DFT results

r2SCAN+rVV10 with HSE06 band edges predicts that a vacancy on the selenium sublattice in Bi2Ge2Se5 (P-3m1, no. 164) (site 2d at 1/3 2/3 0.41) (remark: further charges may be stable; By its imaginary polar vibration the perfect crystal would distort at 0 K, and these numbers are for the undistorted form) has a unpaired electrons (charge +2) of 0.00, a unpaired electrons (charge +1) of 1 and a unpaired electrons (charge 0) of 0.00.

SCAN gives SnP2S6 (R3) a lattice constant a of 6.049 Å and a lattice constant c of 20.055 Å. Experimentally, it has a = 5.999, c = 19.424 Å (layered rhombohedral R3, hexagonal setting).

r2SCAN+rVV10 gives TmTlTe2 (R-3m, no. 166) (remark: 4f levels left out) an energy above hull of 0.0 meV/atom, a density of 7.85 g/cm³ and a formation energy with spin-orbit coupling of -1.171 eV/atom. As measured, it has a density of 7.58 g/cm³ (α-NaFeO2 type, X-ray density).

r2SCAN+rVV10, against HSE06's band edges gives an oxygen interstitial defect in PbS (Cmcm, no. 63) a defect's acceptor level, above the valence-band top of 1.07 eV and a defect's deepest level, from the nearer band edge of 0.54 eV.

r2SCAN+D3(BJ) predicts that BiAlSb2S6 (R3m) has a lowest optical phonon at the zone centre (negative if imaginary) of 19.05 cm⁻¹.

r2SCAN gives In2Zr5Si2 (Cmce, no. 64) a mean interband ε2 from 800 to 2500 nm of 33.

r2SCAN gives Al2Au4Cu (R-3m, no. 166) a unscreened plasma energy of free electrons of 7.13 eV, a least unscreened plasma energy over polarisations of 5.42 eV, a plasmonic quality −ε1/ε2 at 633 nm of 1.8, a sunlight absorbed by an opaque piece of 21 %, a daylight through a 10 nm film of 35 % and a mean interband ε2 from 800 to 2500 nm of 60.

r2SCAN shifted to the HSE06 gap gives Bi4B4O14 (P-1, no. 2) a refractive index at long wavelengths of 1.88, an electronic permittivity of 3.52, a refractive index at 589 nm of 1.92, a birefringence at long wavelengths of 0.075, a birefringence at 589 nm of 0.089 and a Abbe number of 25.

r2SCAN+rVV10 gives glassy Si32Ge13Te55 (remark: a learned potential made the glass) a density of 4.53 g/cm³.

r2SCAN, quasi-harmonic to first order predicts that Ru3W (P6_3/mmc, no. 194) has a mean linear thermal expansion at 300 K by r2SCAN of 6.8 10⁻⁶/K, a mean linear thermal expansion from 300 to 1000 K by r2SCAN of 7.2 10⁻⁶/K, a mean Grüneisen parameter at 300 K by r2SCAN of 2.34 and a thermal pressure coefficient at 300 K by r2SCAN of 6.67 MPa/K.

HSE06 predicts that Ca2MgBr6 (C2/m) has a computed least direct gap of 5.39 eV, a computed band gap with spin-orbit coupling of 5.27 eV and a computed least direct gap with spin-orbit coupling of 5.27 eV.

LAK gives MgSr2P2 (Cmc2_1, no. 36) a volume of 27.2 Å³ per atom.

r2SCAN+rVV10 gives ordered Hg0.25Cd0.75Te (I-42m, no. 121) a bulk over shear modulus of 3.17, a longitudinal sound speed of 3.11 km/s, a transverse sound speed of 1.47 km/s, a mean sound speed of 1.65 km/s, a Debye temperature of 151 K and a minimum lattice thermal conductivity of 0.32 W/(m K).

r2SCAN gives In5CoLa (P4/mmm, no. 123) a states at the Fermi level per eV per atom of its element (La 5d) of 0.41, a states at the Fermi level per eV per atom of its element (La 4f) of 0.14, a states at the Fermi level per eV per atom of its element (Co 3d) of 1.05, a states at the Fermi level per eV per atom of its element (In 5s) of 0.056 and a states at the Fermi level per eV per atom of its element (In 5p) of 0.22.

r2SCAN+U predicts that FeMgF4 (C2/c, no. 15) has a largest spin moment within a sphere of 3.48 μB.

HSE06+D3(BJ) gives ordered TiS0.2Se1.8 (P3m1, no. 156) (on the lattice of Hf5SSe9) a computed band gap of 0.70 eV.

r2SCAN gives Cu3Y2 (Cmcm, no. 63) an electrons per atom (filled shells, Y 4d) of 2.2, a band centre from the Fermi level (filled shells, Y 4d) of -2.09 eV, an electrons per atom (filled shells, Cu 3d) of 9.7 and a band centre from the Fermi level (filled shells, Cu 3d) of -3.32 eV.

a photodiode's simulation (drift-diffusion, with HSE06's gap and AMSET on r2SCAN's bands) gives PbB4O7 (Pmn2_1, no. 31) a bandwidth-efficiency product of 0.00 GHz and a quantum efficiency at 580 nm of 0.00 %.

PBEsol predicts that ordered Sn0.125Ge0.125Si0.75 (Pm, no. 6) (+2.25% shear strain between [100] and [001]) has a lowest optical phonon at the zone centre (negative if imaginary) of 43.09 cm⁻¹.

HSE06 predicts that Al migration by the interstitial mechanism in HfSiO4 (zircon-type, charge +3) (remark: this method missed its lab check) has a migration barrier (along [0 0 1]) of 0.56 eV.

PBEsol predicts that InKSi2O6 (C2/c, no. 15) has a mean electronic relative permittivity of 3.151 and a long-wavelength refractive index (mean over directions) of 1.775.

r2SCAN gives Zn4Hf (Imma, no. 74) a states at the Fermi level per eV per atom of its element (Hf 5d) of 1.26 and a states at the Fermi level per eV per atom of its element (Zn 3d) of 0.016.

r2SCAN+rVV10 predicts that BaK6Br8 (Fm-3m, no. 225) has a formation energy of -2.06 eV per atom.

r2SCAN+rVV10 shifted to the HSE06 gap predicts that Pu2CaBr6 (C2/m, no. 12) has a computed onset above band gap of 0.05 eV, an onset of direct absorption at 10 per μm of 1.44 eV, a direct absorption at 589 nm of 15 per μm and an efficiency of an ideal solar cell 0.5 μm thick by direct absorption of 31.5 %.